Calculated properties

When CaY2Te4 (P2/m) is calculated with r2SCAN+rVV10, the volume is 34.2 Å³/atom. We ran r2SCAN+rVV10 on tetragonal Zr4CoP (P4/mcc, no. 124) and found that its volume is 18.4 Å³/atom. When tetragonal Li6BeO4 (P42/nmc, no. 137) is calculated with DFT (r2SCAN), the volume is 7.8 Å³/atom. We ran DFT-PBEsol on rhombohedral TiNb2B6 (R-3m, no. 166) and found that its volume is 8.9 Å³/atom. We ran r2SCAN+U on orthorhombic BaLaCo2O5 (Pmma, no. 51) and found that its volume is 13.6 Å³/atom. As measured, LiScSiO4 (Pnma) has a volume of 10.70 Å³/atom (diffraction). When olivine-type LiScSiO4 is calculated with DFT (r2SCAN), the volume is 10.7 Å³/atom. We ran DFT (r2SCAN) on CaPb2O3 (Pmmm) and found that its volume is 20.9 Å³/atom. We ran r2SCAN+U on Fe3GaO6 (Pna21) and found that its volume is 10.6 Å³/atom.